DFT results

ErNaO<sub>2</sub> (C2/c, monoclinic), H<sub>i</sub> defect / DD-RSH-CAM (remark: 4f levels left out) / (+/-) transition level above the valence band 5.36 eV / (+/-) transition level below the conduction band 2.19 eV
LaCuSe2 (P21/c) / HSE06 + SOC / S<sub>undoped</sub>(900 K) -42 uV/K
B-tantalum pentoxide, biaxially strained by +1% in the (001) plane / DFT-HSE06 / V/N 12.2 Å3/atom; vs experimental value: unstrained Ta2O5 (Pmmm): volume = 12.73 Å³/atom (diffraction)
AlInBa (C2/m, monoclinic) / DFT-r2SCAN / average interband ε₂ between 800 and 2500 nm 25
CuYSrTeS<sub>2</sub> (Cmcm, orthorhombic) / r2SCAN+rVV10 / 4d orbital population per Y atom (occupied states) 1.9 / 3d orbital population per Cu atom (occupied states) 9.8 / VBM-referenced center of mass of the occupied Cu 3d partial DOS -2.42 eV / 5s orbital population per Te atom (occupied states) 1.7 / VBM-referenced center of mass of the occupied Te 5s partial DOS -11.31 eV / 5p orbital population per Te atom (occupied states) 4.9
ordered Cs<sub>0.2</sub>Rb<sub>0.2</sub>Li<sub>0.6</sub>Br (Cm, monoclinic) / DFT-PBEsol / frequency of the lowest Γ-point optical mode (negative values denote imaginary frequencies) 35.70 cm-1 / one-third of the trace of the high-frequency dielectric tensor 2.975 / long-wavelength index of refraction (isotropic average) 1.725
δ′-dititanium nitride / AM05 / average DOS within approximately ±0.2 eV of the Fermi level 0.414 states/eV per atom
a-In<sub>2</sub>O<sub>3</sub>–SiO<sub>2</sub>–SnO<sub>2</sub> (41.8 mol% In<sub>2</sub>O<sub>3</sub>, 41.1 mol% SiO<sub>2</sub>, 17 mol% SnO<sub>2</sub>) / r2SCAN+rVV10 (remark: a learned potential made the glass) / gravimetric density 5.525 g/cm3 / Young's modulus 97.131 GPa / avg. CN of cations 5.183 / mean bond length 2.024 angstrom / E<sub>form</sub> -2.145 eV per atom